Bi₂PdK in P4/nmm
functional: PBE
density: 7.06 g/cm³
energy above competing phases: 105 meV/atom
cohesive energy: 2.65 eV/atom
states at Fermi level: 0.54 per eV per atom

Au₄Cr in I4/m
functional: r2SCAN
largest atomic moment: 3.78 μB
magnetisation: 0.00 T
size of the spin polarisation at Fermi level: 0.0 %
lead of parallel spins over the best other order: -98 meV per magnetic atom
measured: ordered moment = 3.2 μB (Au4X structure, for Cr, literature magnetic measurement)